Computed values

- Zn3Ga2Al2 in P-1, #2: r²SCAN elastic stiffness C11 142 GPa, elastic stiffness C12 51.5 GPa, elastic stiffness C13 53.7 GPa, elastic stiffness C22 88.9 GPa, elastic stiffness C23 60.3 GPa, elastic stiffness C33 107 GPa
- discandium carbide (Sc2C) in P-3m1, #164: r2SCAN+rVV10 G-modulus 35 GPa, modulus of elasticity 93 GPa
- Sr4PbS5 in I4/mmm, (100) surface, 4.2 Å film: r2SCAN+rVV10 E_surf 0.79 J m⁻²
- LiPbUCl6 in P-31c, #163: r2SCAN+U calculated energy gap 2.04 eV
- YAu2Si2(103) slab in I4/mmm, #139, top layer Au, then Si: r²SCAN work function 4.44 eV
- BaNiAs in P2_13, #198: r²SCAN mean Bader effective charge QB of Ba 1.22 e, mean Bader effective charge QB of Ni -0.24 e, mean Bader effective charge QB of As -0.99 e
- C5H6Cl3GeN in P21/c: r2SCAN+rVV10 size of the Ge NMR quadrupolar coupling CQ 50.1 MHz, highest NQR transition frequency for Ge 8.35 MHz
- Sr2TiNbO6 in Fm-3m, #225: r²SCAN formation energy -3.34 eV/atom
- hafnium triselenide (HfSe3) in P2_1/m, #11, As_Se center, site multiplicity 2, Wyckoff letter e, coordinates 0.61 0.25 0.83: DD-RSH-CAM (remark: further charges may be stable) ε(+1/+3) − Ev 0.02 eV, Ec − ε(+1/+3) 1.00 eV, ε(0/+1) − Ev 0.21 eV, Ec − ε(0/+1) 0.80 eV, ε(-1/0) − Ev 0.64 eV, Ec − ε(-1/0) 0.38 eV
- C2H6O6 in P2_1/c, #14: rVV10 V/N 8.2 A^3/atom; vs expt.: volume 8.73 Å³/atom (100 K, diffraction)
- Bi2SSe2 in Pnnm: MACE-MPA-0 (machine-learned potential) formation energy -0.34 eV/atom
- Sr2AgZnN in P2_1/m, #11: r²SCAN imaginary part of the interband dielectric function at 3 eV 5.9, imaginary part of the interband dielectric function at 5 eV 3.6
- Ag(111) bonded to anti-anatase-structured Mo2N(101): r2SCAN+rVV10 interfacial cleavage energy 1.92 J m⁻², interfacial work of adhesion (bounded above by 2γ of the metal) 1.92 J m⁻², Young contact angle θY 57 °, interfacial separation 2.14 Å
- cubic ZnS(110)/CaF2(110) interface: r2SCAN+rVV10 work of separation (WoS) 0.802 J m⁻², shortest nearest-neighbour distance across the interface 2.08 Å, interface dipole barrier 1.96 eV
- Ca3SbBr3 in Pm-3m: r2SCAN+rVV10 energy spacing of the two uppermost valence bands 0.00 eV
- LiPd4Zn8 in I4/mmm, #139: r²SCAN V/N 15.6 A^3/atom